Values from experiment

Mo (bcc, Im-3m, 2 atoms per cell, 298 K) | lab-measured | conventional cell volume 31 Å³
CaIn (CsCl type, Pm-3m, Z = 1) | lab-measured | conventional cell volume 57 Å³
YbInCu4 (F-43m, Z = 4, powder XRD) | lab-measured | conventional cell volume 367 Å³
CePd2Zn3 (P6/mmm, 6 atoms per cell, X-ray diffraction) | lab-measured | conventional cell volume 107 Å³
LiP5 (Pna21, Z = 4, diffraction) | lab-measured | conventional cell volume 450 Å³
Ta4Fe4Si7 (Co4Zr4Ge7 type, I4/mmm, Z = 4) | lab-measured | conventional cell volume 789 Å³
Rh (Fm-3m, 4 atoms per cell, polycrystal, 298 K, X-ray diffraction) | lab-measured | conventional cell volume 55 Å³
GaRu (Pm-3m, Z = 1, diffraction) | lab-measured | conventional cell volume 27 Å³
TlLuTe2 (α-NaFeO2 type, R-3m, hexagonal axes, 12 atoms per cell) | lab-measured | conventional cell volume 409 Å³
SrZn2Sb2 (P-3m1, 5 atoms per cell, polycrystal) | lab-measured | conventional cell volume 136 Å³
BiF3 (D0_3 (BiF3 type), Fm-3m, Z = 4) | lab-measured | conventional cell volume 202 Å³
Cs7Ca4N45 (P-1, Z = 1, diffraction) | lab-measured | conventional cell volume 1010 Å³